YScSbTe (R3m) by r2SCAN+rVV10 → volume magnetization μ0M 0.059 T, spin polarisation at the Fermi level 10 %
cesium potassium chromium chloride (CsK2CrCl8) (P2/m, No. 10) by r2SCAN+U+rVV10 → volume magnetization μ0M 0.079 T, spin polarisation at the Fermi level 93 %
W2CrIr9 (P4/mmm) by DFT-r2SCAN → volume magnetization μ0M 0.18 T, spin polarisation at the Fermi level 42 %
NbVCr intermetallic (Imma, No. 74) by DFT-r2SCAN (remark: the magnetic order is undecided) → volume magnetization μ0M 0.00 T, absolute DOS spin polarization at EF 0.00 %, energy of the lowest non-ferromagnetic order relative to the ferromagnetic state 0.0 meV per magnetic atom
manganese titanium selenide (MnTi2Se4) (C2/m, No. 12) by DFT-r2SCAN → volume magnetization μ0M 0.24 T, spin polarisation at the Fermi level -98 %
MnTiF6·6H2O (R-3, No. 148) by r2SCAN+U+rVV10 → volume magnetization μ0M 0.22 T
Ba6MgPd intermetallic (Amm2, No. 38) by DFT-r2SCAN → volume magnetization μ0M 0.006 T, spin polarisation at the Fermi level -19 %
lithium cadmium fluoride (LiCd4F10) (C2/m, No. 12) by DFT-r2SCAN → volume magnetization μ0M 0.063 T
Ba3InGa3 intermetallic (C2/m, No. 12) by DFT-r2SCAN → volume magnetization μ0M 0.020 T, spin polarisation at the Fermi level -3 %
Ta4W3Cr intermetallic (P4/mmm, No. 123) by DFT-r2SCAN → volume magnetization μ0M 0.063 T, spin polarisation at the Fermi level -23 %
EuAl4 (I4/mmm) by DFT-r2SCAN → volume magnetization μ0M 0.78 T, spin polarisation at the Fermi level 20 % [measured: saturation moment per atom = 1.36 μB (tetragonal BaAl4-type, single crystal, in a saturating field, 2 K, magnetisation versus field)]
nickel manganese telluride (NiMn2Te4) (Fd-3m, No. 227) by DFT-r2SCAN → volume magnetization μ0M 0.42 T, spin polarisation at the Fermi level 77 %
Co2Pt9Zn (P4/mmm) by DFT-r2SCAN → volume magnetization μ0M 0.39 T, spin polarisation at the Fermi level -1 %
Fe2Pt intermetallic (C2/m, No. 12) by DFT-r2SCAN → volume magnetization μ0M 1.86 T, spin polarisation at the Fermi level -62 %
C12H12CoN10O2S2 (P21/c, No. 14) by r2SCAN+rVV10 → volume magnetization μ0M 0.083 T
CsCdPuTe3 (Cmcm) by r2SCAN+rVV10 → volume magnetization μ0M 0.26 T